First-principles data

Task: estimate the r2SCAN+rVV10 result for LaAuTe₂ [P4̄2₁m].
Answer: electron density-of-states effective mass 0.24 m_0, conduction band effective density of states Nc at 300 K 2.9e+18 cm^-3, CB1–CB2 separation 1.11 eV, mh* 0.44 m_0, hole density-of-states effective mass 0.73 m_0 and Nv at 300 K 1.6e+19 cm^-3

Task: estimate the r2SCAN+rVV10 result for monolayer HfS2 on Os(10-10) (remark: the sheet didn't stay whole).
Answer: Wad (unrelaxed) 1.82 J/m², height of the monolayer above the substrate surface 2.04 angstrom, contact work function 5.21 eV and sheet-induced vacuum level shift -0.119 eV

Q: What does r2SCAN+rVV10 give for C₁₃H₁₄Cl₂SiZr [P1̄]?
A: The occupied Cl 3p band centre relative to the VBM is -2.17 eV.

Q: What does r2SCAN with HSE06 band edges give for O on the F site in NaVO₂F₂ [P2₁] (at (0.12, 1.0, 0.89), Wyckoff 2a)?
A: The (3+/2+) triple donor level above the valence band is 0.39 eV, the (3+/2+) triple donor level below the conduction band is 3.47 eV, the (2+/+) double donor level above the valence band is 0.87 eV, the (2+/+) double donor level below the conduction band is 2.99 eV, the (+/−) transition level above the valence band is 2.00 eV and the (+/−) transition level below the conduction band is 1.86 eV.

Task: estimate the r2SCAN result for CoNiSi₄ [R3̄m].
Answer: bulk elastic modulus 188 GPa

Q: What does r2SCAN+rVV10 give for Pb3SnTe4 [Pmn21]?
A: The electron effective mass along b is 0.35 m_0, the a-axis electron effective mass is 0.44 m_0 and the c-axis electron effective mass is 3.5 m_0.

Q: What does r2SCAN with HSE06 band edges give for Y₃Ge₅/diamond(111) (remark: this method failed its lab check)?
A: The n-type Schottky barrier is 4.11 eV and the p-type Schottky barrier is 1.19 eV.

Task: estimate the r2SCAN+rVV10 result for NpSb (neptunium monoantimonide) [P4/mmm].
Answer: real permittivity ε′ at 633 nm 4.2 and dielectric loss factor ε″ at 633 nm wavelength 15

Q: What does r2SCAN with spin–orbit coupling give for n-type carriers in Cs₂UO₂Br₄ (dicesium uranyl tetrabromide) [P2₁/c] (remark: The undoped crystal's own electrons and holes change the coefficient by 10 μV/K or more up to 10¹⁸ per cm³ at 900 K, and the second set's often at heavier doping and lower temperature too. Those values hang on the gap, and on giving electrons and holes the same relaxation time. r2SCAN usually makes a gap too narrow; The electrons are so heavy that they may hop rather than move in bands, which the calculation assumes)?
A: The Seebeck coefficient α for a doping density of 1e+18/cm³ at 900 K is -793 μV/K, the Seebeck coefficient α for a doping density of 1e+19/cm³ at 900 K is -605 μV/K, the Seebeck coefficient α for a doping density of 1e+20/cm³ at 900 K is -406 μV/K and the Seebeck coefficient α for a doping density of 1e+21/cm³ at 900 K is -204 μV/K.

Q: What does PET-OMat-S (machine-learned potential) give for MnCoBi₃ [Cmmm] ([001]–[010] shear strain: +1.8%)?
A: The strain energy is 0.141 meV atom⁻¹ and the shear stress σs is 0.082 GPa.

Task: estimate the r2SCAN result for Ca₃Zn₂Ge₂ [C2/m].
Answer: elastic constant C44 39.9 GPa, elastic constant C55 32.1 GPa, elastic constant C66 34.7 GPa, elastic constant C15 17.5 GPa, elastic constant C25 -4.9 GPa and elastic constant C35 17.5 GPa

Task: estimate the r2SCAN+rVV10 result for the NbP(001)/Co₂MnSi(110) interface.
Answer: shortest interfacial contact distance 2.46 angstrom

Task: estimate the HLE17 result for scheelite-type BaWO4 [I41/a].
Answer: calculated energy band gap 4.91 eV

Q: What does PBEsol give for Zr5Nb3 [P4/mmm]?
A: The D(E) averaged from about 0.2 eV below to about 0.2 eV above EF is 1.752 states/eV per atom, the shear modulus (VRH average) is 20.37 GPa, the Hill-averaged Young's modulus is 57.67 GPa, the elastic stiffness constant C11 is 138.7 GPa, the elastic stiffness constant C12 is 100.5 GPa and the elastic stiffness constant C13 is 101.9 GPa.

Q: What does r2SCAN give for KCdP₃ [P2₁2₁2₁]?
A: The E_form is -0.30 eV/atom.

Q: What does r2SCAN+rVV10 give for CsCl-type yttrium monoantimonide?
A: The E_form is -0.97 eV/atom.
As measured, YSb (Fm-3m) has a formation enthalpy of -249.3 kJ/mol (powder, high-temperature direct synthesis calorimetry).

Task: estimate the r2SCAN result for Sc₃PtAg₂ [Cmmm].
Answer: atomic volume 19.1 Å^3/atom

Q: What does r2SCAN+rVV10 give for IBr (iodine(I) bromide) [Cmcm]?
A: The calculated energy band gap is 1.63 eV.

Q: What does r2SCAN give for ordered CaHf₀.₅Zr₀.₅O₃ [P2₁/c]?
A: The RMS atomic displacement (Zr, a axis, 298 K) is 0.059 angstrom, the rms vibrational amplitude of Zr in the b direction at 298 K is 0.057 angstrom, the root mean square atomic displacement (Zr, ∥ c, 298 K) is 0.059 angstrom, the RMS atomic displacement (O, a axis, 298 K) is 0.081 angstrom, the rms vibrational amplitude of O in the b direction at 298 K is 0.082 angstrom and the root mean square atomic displacement (O, ∥ c, 298 K) is 0.085 angstrom.

Task: estimate the r2SCAN+rVV10 result for C₉H₉ClN₄O [P1̄].
Answer: principal component of the electric field gradient at the oxygen site -12.1 ×10²¹ V/m², η of the EFG at O 0.88, O quadrupolar coupling constant CQ (absolute value) 7.49 MHz, highest ν_NQR(O) 2.02 MHz, principal component of the electric field gradient at the chlorine site 34.6 ×10²¹ V/m² and η of the EFG at Cl 0.09

Q: What does r2SCAN+U give for CoPt₂O₆ [P3̄1m] (300 K) (remark: metallic, and in good metals electrons carry most of the heat; the lattice part leaves out scattering by electrons, so may be too high)?
A: The κph is 21 W m⁻¹ K⁻¹, the lattice thermal conductivity κ_pure of isotopically pure material is 21 W m⁻¹ K⁻¹, the phonon thermal conductivity κph in grains of size 100 nm is 12 W m⁻¹ K⁻¹, the lattice component of thermal diffusivity is 7.2 mm²/s, the volumetric specific heat at constant volume is 2.86 MJ/(m³ K) and the heat-capacity-weighted phonon–phonon linewidth in per cent of frequency is 0.63.

Task: estimate the r2SCAN result for ordered NbGa₁.₅Al₁.₅ [P4̄m2].
Answer: bare plasma frequency ωpl 1.58 eV, vF,rms 3.15 ×10⁵ m/s, λ × ρ0 69.9 ×10⁻¹⁶ Ω m², plasma frequency along the direction where it is lowest 1.06 eV, largest principal plasma frequency 2.30 eV and product of bulk resistivity and mean free path (ρ0λ) along the optimal axis 34.5 ×10⁻¹⁶ Ω m²

Task: estimate the r2SCAN result for Ir₂ZnB [P6₃/mmc].
Answer: bulk elastic modulus 257 GPa

Q: What does r2SCAN give for AgIr₂S₄ [Fd3̄m]?
A: The E_form is -0.43 eV/atom.

Task: estimate the HSE06 with spin–orbit coupling result for Zr₃Ni₃Sb₄ [I4̄3d].
Answer: S_undoped(300 K) -344 μV/K, S_undoped(600 K) -217 μV/K and S_undoped(900 K) -159 μV/K

Q: What does r2SCAN give for HgZn₂O₃ [Fdd2]?
A: The calculated energy band gap is 0.00 eV.

Task: estimate the r2SCAN+rVV10 result for Y₅Ni₂Te₂ [Cmcm].
Answer: occupation n_5p per Te atom 4.5 and Te 5p-band center vs. EF (occupied states) -4.12 eV

Task: estimate the r2SCAN+rVV10 result for the cubic GeTe(100)/ZnGa₂O₄(100) interface.
Answer: shortest interfacial contact distance 1.90 angstrom and dipole-induced potential shift at the interface -0.700 eV

Task: estimate the PBE0 result for Na₂Mg(CO₃)₂ [R3̄].
Answer: a 4.932 angstrom and length of lattice vector c 16.458 angstrom
When it is measured, a = 4.942, c = 16.406 Å (diffraction).

Q: What does r2SCAN give for La3Au8Al3 [Immm]?
A: The atomic volume is 21.2 Å^3/atom.

Q: What does r2SCAN with HSE06 band edges give for the Mg vacancy in ordered Mg₀.₅Zn₀.₅S [P4̄m2] (remark: further charges may be stable)?
A: The number of unpaired electrons (q = +3) is 1, the number of unpaired electrons (q = +2) is 0.00, the number of unpaired electrons (q = 0) is 0.00, the number of unpaired electrons (q = -1) is 1 and the number of unpaired electrons (q = -2) is 0.00.

Task: estimate the r2SCAN result for CoSn2 [Fm-3m] (+1% biaxial strain in the (001) plane).
Answer: density ρ 8.393 g cm⁻³, mean distance to the closest neighbouring atom 2.671 angstrom, shortest Sn nearest-neighbour distance 2.671 angstrom, first-shell Sn bond distance (max.) 2.671 angstrom and ε⊥ (normal to the (001) plane) -0.699 %